formula, symmetry, experiment, theory, zero-point volume expansion [% of volume], 300 K volume [A^3/atom], density ρ at T = 300 K [g/cm^3], static bulk modulus [GPa], 0 K bulk modulus [GPa], 300 K bulk modulus [GPa]
Heusler Ru2MnGa, Fm-3m, -, DFT (r2SCAN), 0.41, 13.35, 10.17, 223, 219, 214
Fe2P-type Pd₂Ge, -, "density = 10.69 g/cm³ (Fe2P type, X-ray density)", DFT (r2SCAN), 0.40, 15.26, 10.36, 166, 162, 151
Zr2Ga, I4/mcm, volume = 20.39 Å³/atom (diffraction), DFT (r2SCAN), 0.31, 20.54, 6.80, 111, 110, 108